Computed values

Formula  Symmetry  System  Theory  Result  experiment
YAu₂ZnAl₂  P-3m1, no. 164  -  r²SCAN  mean Bader charge (Y) 1.78 e; mean Bader charge (Au) -2.53 e; mean Bader charge (Zn) 0.14 e; mean Bader charge (Al) 1.57 e  -
Ag₅SbSe₅  C2/m, no. 12  -  r²SCAN  volume 22.9 Å³ per atom  -
MgVF4  Cmmm  at 300 K  r²SCAN+U  frequency below which heat is carried in 100 nm grains (50%) 140 cm-1; frequency below which heat is carried in 100 nm grains (90%) 284 cm-1  -
Ti3Pd2Zn2  R-3m  -  r²SCAN  plasma frequency 2.31 eV; rms Fermi velocity 2.29 ×10⁵ m/s; resistivity times mean free path 23.7 ×10⁻¹⁶ Ω m²; lowest plasma frequency 2.18 eV; highest plasma frequency 2.55 eV; resistivity times mean free path along best axis 22.6 ×10⁻¹⁶ Ω m²  -
Hf5ZrC4  C2/m  -  r²SCAN  mean interband ε2 from 800 to 2500 nm 28  -
AuCl  I41/amd  +3% biaxial strain in the (001) plane, other dimensions held  PBEsol+D3(BJ)  theoretical band gap 1.90 eV  -
CoGaTeO₆  P4₂nm, no. 102  -  r²SCAN+U  theoretical least direct gap slope with log volume -4.25 eV; hydrostatic bulk modulus 226 GPa  -
Zr2GeSiO8  I-4  -  r²SCAN  lowest optical phonon at the zone centre (negative if imaginary) 168.8 cm⁻¹; mean lattice thermal conductivity at 300 K 11.93 W/(m K); lattice thermal conductivity across the c axis at 300 K 13.46 W/(m K); lattice thermal conductivity along the c axis at 300 K 8.868 W/(m K); mean lattice thermal conductivity at 300 K with a single isotope of each element 12.12 W/(m K)  -
rhombohedral Bi  R-3m  -  GGA-PBE  volume 36.9 Å³ per atom  volume 34.99 Å³/atom (4 K, diffraction)
(10-14) BiZnO₃ surface  R3, no. 146  -  r²SCAN  surface energy 0.59 J/m²  -
LiO₂  Immm, no. 71  -  r²SCAN  wavelength (dip in reflectance) 630 nm; reflectance (dip in reflectance) 26 %  -
(111) CsCl-type ScAu surface  -  -  r²SCAN+rVV10  work function 3.32 eV  -